First-principles data

compound	symmetry	system	theory	remark	result	experiment
beta-LiAl	Fd-3m	+3% uniaxial strain along [111]	PBE	-	mean density of states in a window of roughly ±0.2 eV centred on E$_{F}$ 0.178 states/eV per atom; ⟨v$_{F}$⟩ 5.780 10⁵ m/s	-
NbNiGa	Cmcm	-	PBE	-	shear modulus G 90 GPa; elastic modulus (E) 231 GPa	-
c-BP	-	uniaxially strained by +1.5% along [111], zero transverse strain	HSE06@PBE	-	calculated E$_{g}$^dir 4.072 eV	BP (F-43m): smallest direct gap 4.25 eV (film, photo- and electroreflectance)
Ag$_{3}$B$_{5}$O$_{9}$	P2$_{1}$2$_{1}$2$_{1}$	-	r2SCAN	-	volume per atom 10 Å^3/atom	volume 10.33 Å³/atom (293 K, diffraction)
β-K2CO3	C2/c	-	HSE06	-	electronic contribution to the dielectric constant 2.20; lowest optical phonon frequency ω$_{opt}$(Γ) 65 cm-1; highest phonon frequency at Γ with the non-analytical term correction 1554 cm-1	-
SrAgH	Cmcm	-	PBEsol	-	square-wire resistivity ρ (w = 8 nm, T = 300 K) 54.7 μΩ-cm	-
diamond cubic Sn	-	biaxial ε$_{∥}$ = +0.5%, (001) plane	GFN1-xTB (tight binding)	without LO-TO splitting	ω$_{max}$(Γ) 213 cm-1	Sn (diamond cubic (alpha-Sn), Fd-3m): highest zone-centre phonon 198 cm⁻¹ (film, 300 K, Raman spectroscopy)
MgHfS2	P63/mmc	-	r2SCAN	-	volume per atom 17 Å^3/atom	-
In2SbN	P-4m2	-	PET-OMAD-S (machine-learned potential)	doubtful: the cell and its end members may not have kept one structure	energy of mixing ΔE$_{mix}$ (reference states: InSb and InN, both in space group F$\bar{4}$3m) 274.5 meV/atom	-
NaNCO	R3m	biaxial ε$_{∥}$ = +1%, (0001) plane	optB88-vdW	-	hole eff. mass (directional harmonic avg.) 2.430 mₑ	-
LuPtAl	Pnma	-	r2SCAN	-	D$_{calc}$ 11.75 g/cm³; decomposition energy (negative if stable) -84 meV/atom; cohesive energy per atom 5.79 eV/atom; density of states at the Fermi energy 0.39 per eV per atom	-
TiAgAl$_{2}$	I$\bar{4}$m2	-	r2SCAN	-	mean density of states in a window of roughly ±0.2 eV centred on E$_{F}$ 0.724 states/eV per atom; ⟨v$_{F}$⟩ 4.126 10⁵ m/s; direction-averaged Drude plasma frequency 4.848 eV; ab-plane unscreened plasma frequency 4.388 eV; Drude plasma frequency for light polarized along c 5.657 eV; ρ$_{0λ}$ averaged over transport directions 9.586 10⁻¹⁶ Ω m²	-
RbBaVS$_{4}$	P2$_{1}$/m	-	PBE	-	volume per atom 31 Å^3/atom	-
Si2N2O	Cmc21	-	HSE06@PBE	-	calculated band gap 6.6 eV	-
La2HgF8	Immm	-	r2SCAN	-	D$_{calc}$ 7.29 g/cm³; decomposition energy (negative if stable) 83 meV/atom; cohesive energy per atom 5.03 eV/atom	-
alpha-quartz-type AlPO$_{4}$	-	-	HSE06	-	calculated band gap 7.7 eV	AlPO4 (phase not stated): optical gap 8.1 eV
Cr2O5	P1	-	r²SCAN+U	-	D$_{calc}$ 2.64 g/cm³; decomposition energy (negative if stable) 176 meV/atom	-
CrAsO$_{4}$	Cmcm	-	r2SCAN	-	D$_{calc}$ 4.77 g/cm³; cohesive energy per atom 4.72 eV/atom	-
RhVO$_{4}$	Pnc2	-	r2SCAN	-	electronic part of the relative permittivity at the r²SCAN level 14.11	-
PtCu$_{3}$	Pm$\bar{3}$m	under uniaxial strain of +2.4% in the [001] direction	PET-OMat-S (machine-learned potential)	without LO-TO splitting	ω$_{max}$(Γ) 224 cm-1	-
NaFeO$_{2}$	Pna2$_{1}$	transition: Néel	r²SCAN+rVV10 fit to orders, Monte Carlo	-	T_N from exchange constants fitted to spin-configuration energies 1040 K	Néel temperature 723 K (β, orthorhombic)
LiCu$_{3}$S$_{8}$	R$\bar{3}$	-	r2SCAN	-	median-to-maximum ratio of the plasma frequencies along the three principal axes 1; average interband ε$_{2}$ from 800 to 2500 nm 12.1; mean absorption cross section per unit volume of a small sphere in water at wavelengths from 700 to 1350 nm 26.1 μm² per μm³; mean absorption cross section per unit volume of a small sphere in water at wavelengths from 400 to 700 nm 13.5 μm² per μm³	-
ordered TaAs$_{0.5}$P$_{0.5}$	-	(11$\bar{2}$0) surface slab, roughly 10 angstroms thick	RPBE	-	mean density of states in a window of roughly ±0.2 eV centred on E$_{F}$ 0.541 states/eV per atom	-
CoZn$_{2}$Ga$_{2}$	Pn$\bar{3}$m	-	r2SCAN	-	bulk modulus K 102 GPa	-
GaN	-	under uniaxial strain of -3% in the [0001] direction	PBE+rVV10L	-	volume per atom 11 Å^3/atom	unstrained GaN (P63mc): volume 11.52 Å³/atom (diffraction)
blue gold (AuIn$_{2}$)	-	under uniaxial strain of -0.5% in the [001] direction	PBE+D3(BJ)	-	mean density of states in a window of roughly ±0.2 eV centred on E$_{F}$ 0.347 states/eV per atom; ⟨v$_{F}$⟩ 11.45 10⁵ m/s; strain energy 0.054 meV/atom; uniaxial tensile stress (negative in compression) -0.199 GPa	-
CsZnPS$_{4}$	I$\bar{4}$	-	PET-OMat-S+D3(BJ) (machine-learned potential)	-	frequency of the lowest Γ-point optical mode (negative values denote imaginary frequencies) 16.94 cm-1	-
marshite (CuI)	-	-	GFN1-xTB (tight binding)	-	electron effective mass m* 0.16 mₑ	electron mass 0.33 m_e
RbGeCl3	P213	-	r2SCAN	-	D$_{calc}$ 2.48 g/cm³; decomposition energy (negative if stable) 39 meV/atom; cohesive energy per atom 3.18 eV/atom	-
LiGdBi	Pnma	-	r²SCAN+rVV10	-	D$_{calc}$ 8.37 g/cm³; decomposition energy (negative if stable) -25 meV/atom; cohesive energy per atom 3.66 eV/atom; density of states at the Fermi energy 0.15 per eV per atom	-
Rb$_{3}$AcBr$_{6}$	P2$_{1}$/c	-	r²SCAN+rVV10	-	D$_{calc}$ 3.92 g/cm³; decomposition energy (negative if stable) 60 meV/atom; cohesive energy per atom 3.64 eV/atom	-
Mo$_{2}$IrCu	Pmm2	-	PBEsol	-	volume per atom 14 Å^3/atom	-